DFT results

* BaSrZrS4 (No. 107): r2SCAN+rVV10 shifted to the HSE06 gap calculated excess of the optical onset over the energy gap 0.48 eV, direct-transition absorption onset at α = 10 × 10⁴ cm⁻¹ 2.67 eV, linear absorption coefficient (direct transitions, 589 nm) 0.84 per μm, ideal solar cell efficiency η (thickness L = 0.5 μm, direct absorption) 16.6 %
* Ca2Au7Zn12 (No. 174): r²SCAN shear modulus 14.5 GPa, elastic modulus 41.2 GPa, Poisson ratio 0.42, mass per unit volume 10.1 g/cm3, modulus of hydrostatic compression 87.1 GPa, universal anisotropy factor AU 2.2
* K2AgGa3F12 (R-3m): r²SCAN shortest Ga–F bond length 1.83 Å, shortest Ag–F bond length 2.52 Å, shortest K–F bond length 2.61 Å
* CsIn5S8 (C2/m), at 300 K: r²SCAN median phonon mean free path for heat conduction 2.8 nm, median phonon group velocity (heat-carrying modes) 1.7 km s⁻¹, median relaxation time τ of the heat carriers 1.9 ps
* Mn2PdAu3 (No. 65): r²SCAN volume 16.3 Å^3/atom
* D022 NbGa3, +1.6% uniaxial strain along [001]: BEEF-vdW mean density of states in a window of roughly ±0.2 eV centred on EF 0.167 states/eV per atom, average Fermi velocity 3.383 10⁵ m/s, free-carrier plasma energy in the ab plane 2.146 eV, (ρλ)_avg over directions 47.81 10⁻¹⁶ Ω m², basal-plane resistivity scaling figure of merit (ρ0λ) 54.20 10⁻¹⁶ Ω m², ρλ along the c-axis 38.68 10⁻¹⁶ Ω m²
* Ti3SnO8 (No. 3): r2SCANh formation energy -2.97 eV atom⁻¹
* Sn3InN2 (No. 194), at 16 GPa: PBEsol volume 15.6 Å^3/atom
* Ti6Nb2VZn3 (No. 65), +1.2% biaxial strain in the (001) plane: HISS calculated band gap Eg 0.00 eV
* Au5GeSb4 (No. 139): r²SCAN electronic density of states at the Fermi level N(EF) 0.46 per eV per atom
* Rb3NaCu2P2 (No. 6): r2SCAN+rVV10 electric field gradient Vzz at Na 1.25 ×10²¹ V/m², quadrupole asymmetry parameter for sodium 0.23, Na NQCC (absolute value) 3.14 MHz, highest Na NQR frequency 1.58 MHz, electric field gradient Vzz at Cu -10.1 ×10²¹ V/m², quadrupole asymmetry parameter for copper 0.06
* In2SnSiP4 (No. 42), at 300 K: r²SCAN frequency at 50% cumulative lattice thermal conductivity 38 cm-1, frequency at 90% cumulative lattice thermal conductivity 80 cm-1
* Ca2TiO4 (No. 62): r²SCAN peak center of the strongest Raman line 750 cm-1, percentage of the total Raman spectral area in the strongest line 37, scattering efficiency of the strongest Raman-active phonon 110 ×10⁻⁹ per cm per sr, Raman efficiency summed over all modes 290 ×10⁻⁹ per cm per sr, isotropic average of the electronic dielectric tensor 3.26
* NbTe2I2 (No. 12): r2SCAN+rVV10 energy above hull (E_hull) 23 meV/atom, cohesive energy per atom 3.41 eV atom⁻¹, mass per unit volume 6.04 g/cm3, ΔHf (incl. SOC) -0.465 eV atom⁻¹
* MgGeO3 (C2/m): HSE06 calculated band gap Eg 4.78 eV [expt.: MgGeO3 (Pbca): optical gap = 5.68 eV (polycrystal, 295 K, diffuse reflectance)]
* CsGaH4 (F-43m): r²SCAN lowest q = 0 optical phonon frequency ν_opt (minus sign if imaginary) 73.14 cm-1, average high-frequency dielectric constant 2.489, mean long-wavelength refractive index 1.578, birefringence (ne − no) 0.000
* Rb3K3PuI8 (No. 166): r2SCAN+U plutonium site moment 5.71 Bohr magnetons
* Sr(10-10) (P63/mmc) on a BaWO4(112) (I41/a) substrate, lattice match 3: r2SCAN+rVV10 with HSE06 band edges (remark: this method failed a lab check: a barrier's change between two metals on one substrate) n-type SBH 0.428 eV, p-type SBH 5.79 eV
* Hf2TiIr3 (Immm): r²SCAN (remark: metallic, and in good metals electrons carry most of the heat) Pugh ratio (K/G) 2.48, vl 4.61 km s⁻¹, transverse elastic wave velocity vt 2.36 km s⁻¹, average acoustic velocity 2.65 km s⁻¹, θ_Debye 307 K, glass limit of κ_lat 0.79 W m⁻¹ K⁻¹
* diamond cubic silicon, (Cl(i) + Bi(Si)) complex: r²SCAN (remark: Bi_Si–Cl_i(+2) is lower with its parts further apart) trap level Et − Ev (+2/0) 0.33 eV
* cubic zinc telluride, at 600 K: r2SCAN+rVV10 κ_lat 8.2 W m⁻¹ K⁻¹, isotopically pure lattice thermal conductivity 8.3 W m⁻¹ K⁻¹, κ_lat (grain size 100 nm) 3.9 W m⁻¹ K⁻¹, phonon thermal diffusivity 5.6 mm²/s, CV 1.46 MJ/(m³ K), anharmonic phonon line width in % of frequency (heat-capacity-weighted average) 3.2
* WHfS2Se2 (P3m1): rev-vdW-DF2 mean density of states in a window of roughly ±0.2 eV centred on EF 0.275 states/eV per atom
* gamma-tellurium dioxide (No. 19), electrons: r2SCAN + spin-orbit coupling Seebeck coefficient at room temperature and a carrier concentration of 1e+18 cm⁻³ -521 μV/K, Seebeck coefficient at room temperature and a carrier concentration of 1e+19 cm⁻³ -325 μV/K, Seebeck coefficient at room temperature and a carrier concentration of 1e+20 cm⁻³ -149 μV/K, Seebeck coefficient at room temperature and a carrier concentration of 1e+21 cm⁻³ -49 μV/K
* Hf3WCo2Ge3 (No. 38): HSE06 mean density of states in a window of roughly ±0.2 eV centred on EF 0.318 states/eV per atom